DFT results

1. F-43m GaSb(100) on I-42d CuAlTe2(001), fit 2: hybrid DFT (HSE06) (remark: not checked against measurements) hole barrier from GaSb into CuAlTe2 0.31 eV, electron barrier from CuAlTe2 into GaSb -1.15 eV
2. NaP4N7 in C2/c: DFT (r2SCAN) dν/dP of the highest-wavenumber mode 1.0 cm-1/GPa, −∂ln ν/∂ln V for the topmost phonon mode 0.08, minimum of −∂ln ω_i/∂ln V over modes with ω_i ≥ 50 cm-1 0.07, incompressibility 114 GPa
3. Gd2ReB6 in Pbam: DFT (r2SCAN) ⟨V_Bader⟩(Gd) 14.3 Å^3, ⟨V_Bader⟩(Re) 15.5 Å^3, ⟨V_Bader⟩(B) 9.2 Å^3
4. ZrRu3B in Pm-3m: DFT (r2SCAN) C11 500 GPa, C12 128 GPa, C44 132 GPa
5. Be6Al2O9 in P31m: hybrid DFT (HSE06) formation enthalpy -2.90 eV per atom
6. La2Sc3Sn4 in P21/c: DFT (r2SCAN) partial DOS of La 5d states at E_F per eV and La atom 0.65, partial DOS of La 4f states at E_F per eV and La atom 0.077, partial DOS of Sc 3d states at E_F per eV and Sc atom 0.83, partial DOS of Sn 5s states at E_F per eV and Sn atom 0.015, partial DOS of Sn 5p states at E_F per eV and Sn atom 0.27
7. TiCu9 intermetallic in C2/m: DFT (r2SCAN) ρλ figure of merit along the worst transport axis 18.6 ×10⁻¹⁶ Ω m²
8. TiTaCAs in P63mc: DFT (r2SCAN) interband contribution to ε_2 at 0.5 eV 62, interband contribution to ε_2 at 0.75 eV 48, interband contribution to ε_2 at 1 eV 39, interband contribution to ε_2 at 1.25 eV 31, interband contribution to ε_2 at 1.5 eV 27, interband contribution to ε_2 at 2 eV 18
9. MgAgSb (magnesium silver antimonide) in F-43m: hybrid DFT (HSE06) theoretical energy gap 0.86 eV [expt.: MgAgSb (I-4c2): band gap = 0.16 eV (estimate from experiment)]
10. TiMnIrSn in F-43m: DFT (r2SCAN) theoretical E_g^dir 0.668 eV
11. LaMgGe (lanthanum magnesium germanide) in P4/nmm, (100) face, half a layer of LaMgGe termination above LaMgGe: DFT (r2SCAN) electron work function 2.78 eV
12. LiBaP in P63/mmc, (11-20) surface, 4.5 Å film: HSEsol conduction band minimum below the vacuum level 1.49 eV
13. monoclinic TaBiBa2O6, H_i center: r2SCAN with HSE06 band edges (remark: The perfect crystal gains by a distortion that a defect or a carrier set off in another calculation, so it is probably unstable at 0 K, and these numbers are for the undistorted form) E(+/-) - E_VBM 2.25 eV, E_CBM - E(+/-) 1.28 eV
14. RbCs2OF in Cmcm: r2SCAN+rVV10 shifted to the HSE06 gap direct absorption onset at α = 1 μm⁻¹ 3.25 eV, theoretical offset of the absorption onset above the band gap 0.35 eV, direct absorption onset at α = 10 μm⁻¹ 4.22 eV, direct-transition absorption coefficient α(589 nm) 0.00 per μm, ideal solar conversion efficiency of a 0.5 micron thick PV cell without phonon-assisted absorption 2.3 %
15. YTe in P-6m2: r2SCAN+rVV10 450 nm reflectance 35 %, 550 nm reflectance 32 %, 633 nm reflectance 33 %, 650 nm reflectance 33 %
16. WSF4 in Pca21: r2SCAN+U+rVV10 electron occupation of the 5d subshell per tungsten atom 3.3, occupied W 5d band center relative to the valence band maximum -4.24 eV, electron occupation of the 3p subshell per sulfur atom 4.2, occupied S 3p band center relative to the valence band maximum -0.94 eV, electron occupation of the 2p subshell per fluorine atom 5.5, occupied F 2p band center relative to the valence band maximum -4.06 eV